Simulation summary

| compound | space group | system | functional | remark | result | expt. |
|---|---|---|---|---|---|---|
| Na3H5Se4O16 | P-1 | - | HSE06 | - | calculated smallest valence-to-conduction band separation at the same k-point 5.89 eV; calculated band-gap energy (incl. SOC) 5.89 eV | - |
| HfCdLi2F8 | I-4 | - | HSE06 | - | calculated smallest valence-to-conduction band separation at the same k-point 8.37 eV; calculated band-gap energy (incl. SOC) 8.18 eV; calculated lowest direct energy gap with spin–orbit effects 8.36 eV | - |
| CdCaSrF6 | P-31c | - | HSE06 | - | calculated smallest valence-to-conduction band separation at the same k-point 7.17 eV; calculated band-gap energy (incl. SOC) 7.16 eV | - |
| HoB6O12H3 | R3c | - | HSE06 | 4f levels left out | calculated smallest valence-to-conduction band separation at the same k-point 7.98 eV | - |
| Ti2Bi2O7 | Ima2 | - | HSE06 | - | calculated smallest valence-to-conduction band separation at the same k-point 3.97 eV; calculated band-gap energy (incl. SOC) 3.42 eV; calculated lowest direct energy gap with spin–orbit effects 3.78 eV | Ti2Bi2O7 (pyrochlore, Fd-3m): band gap = 2.8 eV (approximate) |
| V2ZrCaO8 | I-4m2 | - | HSE06 | - | calculated smallest valence-to-conduction band separation at the same k-point 3.98 eV; calculated band-gap energy (incl. SOC) 3.98 eV | - |
| V2TaKO8 | Pnma | - | HSE06 | - | calculated smallest valence-to-conduction band separation at the same k-point 4.32 eV; calculated band-gap energy (incl. SOC) 4.25 eV; calculated lowest direct energy gap with spin–orbit effects 4.31 eV | - |
| Al4SrO7 | Pmn2_1 | - | HSE06 | - | calculated smallest valence-to-conduction band separation at the same k-point 5.92 eV; calculated band-gap energy (incl. SOC) 5.76 eV | Al4SrO7 (C2/c): optical gap = 5.11 eV (powder, doped with 15% Dy3+, combustion synthesis, UV absorption) |
| SbAsO4 | P2_1/m | - | r2SCAN+rVV10 | - | calculated smallest valence-to-conduction band separation at the same k-point 4.07 eV; calculated band-gap energy (incl. SOC) 3.82 eV | - |
| LiRhC2O6 | R-3 | - | HSE06 | - | calculated smallest valence-to-conduction band separation at the same k-point 4.02 eV; calculated band-gap energy (incl. SOC) 3.93 eV | - |
| Ba3FeUS6 | R-3c | - | HSE06 | - | calculated smallest valence-to-conduction band separation at the same k-point 2.36 eV | - |
| NbInNiSe3 | P2_1/m | - | HSE06 | - | calculated smallest valence-to-conduction band separation at the same k-point 0.15 eV; calculated band-gap energy (incl. SOC) 0.05 eV; calculated lowest direct energy gap with spin–orbit effects 0.14 eV | - |
| VTi2O4 | Cc | - | HSE06 | - | calculated smallest valence-to-conduction band separation at the same k-point 1.46 eV; density ρ 4.37 g/cm^3; energy above the lowest-energy combination of other phases 128 meV per atom | - |
| CaLiOCl | P6_3mc | - | HSE06 | - | calculated smallest valence-to-conduction band separation at the same k-point 6.02 eV; calculated band-gap energy (incl. SOC) 5.73 eV | - |
| Hg3Te2Cl2 | I2_13 | - | GW (G₀W₀@r2SCAN) | - | calculated smallest valence-to-conduction band separation at the same k-point 3.17 eV; QP weight at the VBM 0.75; spectral weight of the quasiparticle peak at the CBM 0.79; calculated band-gap energy (incl. SOC) 3.06 eV; calculated lowest direct energy gap with spin–orbit effects 3.06 eV | smallest direct gap = 2.82 eV (295 K, absorption edge), band gap = 3.0 eV |
| Mg3HfO5 | Pc | - | r2SCAN | - | calculated smallest valence-to-conduction band separation at the same k-point 4.99 eV | - |
| Ba3Fe3TaSi2O14 | P321 | - | r2SCAN+U | - | calculated smallest valence-to-conduction band separation at the same k-point 3.14 eV | - |
| C16H28N2O16S2 | P-1 | - | r2SCAN+rVV10 | - | calculated smallest valence-to-conduction band separation at the same k-point 3.30 eV | - |
| Na2KH3 | P-3m1 | - | r2SCAN | - | calculated smallest valence-to-conduction band separation at the same k-point 4.01 eV | - |
| PrLa2K3O6 | C2/m | - | HSE06 | 4f levels left out | calculated smallest valence-to-conduction band separation at the same k-point 5.18 eV | - |
| Fe3AlO6 | R3 | - | HSE06 | - | calculated smallest valence-to-conduction band separation at the same k-point 3.53 eV; density ρ 5.00 g/cm^3; energy above the lowest-energy combination of other phases 27 meV per atom | - |
| Pb2CaO2Cl2 | C2/m | - | HSE06 | - | calculated smallest valence-to-conduction band separation at the same k-point 3.52 eV | - |
| AgCu(NH3)4(SCN)3 | C2/m | - | HSE06 | - | calculated smallest valence-to-conduction band separation at the same k-point 3.62 eV | - |
| Cu2MnSiSe4 | I-42m | - | HSE06 | - | calculated smallest valence-to-conduction band separation at the same k-point 1.99 eV | - |
| Ag3Li3P2S8 | P1 | - | HSE06 | - | calculated smallest valence-to-conduction band separation at the same k-point 3.31 eV; calculated band-gap energy (incl. SOC) 3.30 eV | - |
| NaInSe2 | R-3m | - | HSE06 | - | calculated smallest valence-to-conduction band separation at the same k-point 2.13 eV | - |
| VCsH2Cl8 | C2/m | - | r2SCAN+rVV10 | - | calculated smallest valence-to-conduction band separation at the same k-point 1.03 eV | - |
| zinc blende CoO | F-43m | - | r2SCAN+U | - | calculated smallest valence-to-conduction band separation at the same k-point 1.59 eV | - |
| K3As | P63/mmc | - | r2SCAN+rVV10 | - | calculated smallest valence-to-conduction band separation at the same k-point 0.58 eV | - |
| Cs3As | P6_3cm | r2SCAN+rVV10 optimized structure | r2SCANh | - | calculated smallest valence-to-conduction band separation at the same k-point 0.85 eV | - |
| Cs2P2S6 | Immm | - | HSE06 | - | calculated smallest valence-to-conduction band separation at the same k-point 2.93 eV; calculated band-gap energy (incl. SOC) 2.91 eV | - |
| GaAuCd2Te4 | I-42m | - | HSE06 | - | calculated smallest valence-to-conduction band separation at the same k-point 0.88 eV; calculated band-gap energy (incl. SOC) 0.65 eV; calculated lowest direct energy gap with spin–orbit effects 0.65 eV | - |